Simulation summary

Crystal & Symmetry & Case & Theory & Result & experiment \\
\hline
Ca3CdS4 & Pm-3m, cubic & - & r2SCAN+rVV10 & net spin moment 0.0 Bohr magnetons per atom & - \\
cubic perovskite BaMoO3 & Pm-3m, cubic & - & r2SCAN+rVV10 & calculated bandgap 0.0 eV & - \\
B3N2As & I-4m2, tetragonal & +1.6% equibiaxial strain in (001) & GFN1-xTB (tight binding) & strain energy per atom 7.238 meV atom⁻¹; mean in-plane stress σ_∥ (positive = tensile) 8.563 GPa & - \\
Ca2WH7 & C2/m, monoclinic & - & DFT (r2SCAN) & formation enthalpy -0.4 eV atom⁻¹ & - \\
zinc blende CdSe & F-43m, cubic & uniaxial [001] strain of -1.6% & PW91 & mean atomic volume 30 Å^3/atom & unstrained CdSe (P63mc): volume = 28.05 Å³/atom (diffraction) \\
Ba2NiPoO6 & Fm-3m & - & r2SCAN+U & D_calc 7.51 g/cm^3; energy relative to competing phases -24 meV atom⁻¹ & - \\
Rb3Cu3As2 & R-3m, rhombohedral & - & hybrid DFT (HSE06) & calculated bandgap 2.1 eV & - \\
VMoN2 & Imm2, orthorhombic & - & PET-MAD-S 1.6 (machine-learned potential) & lowest optical phonon frequency at Γ (imaginary shown as negative) 257.0 cm⁻¹ & - \\